Task: estimate the DFT (r2SCAN) result for Cu1 Pd2 Te4 in C2/m.
Answer: calculated E_gap 0.00 eV

Task: estimate the hybrid DFT (HSE06) result for O6 Sr1 V2 in Pnma.
Answer: calculated E_gap 4.33 eV

Q: What does hybrid DFT (HSE06) give for NbAs in I41md?
A: The calculated E_gap is 0.00 eV.
Measurements on NbAs (I41md) find a band gap of 0 eV (a metal, no gap).

Q: What does PBEsol+SOC give for C14H20MnN2S10 in P-1?
A: The calculated E_gap is 1.23 eV.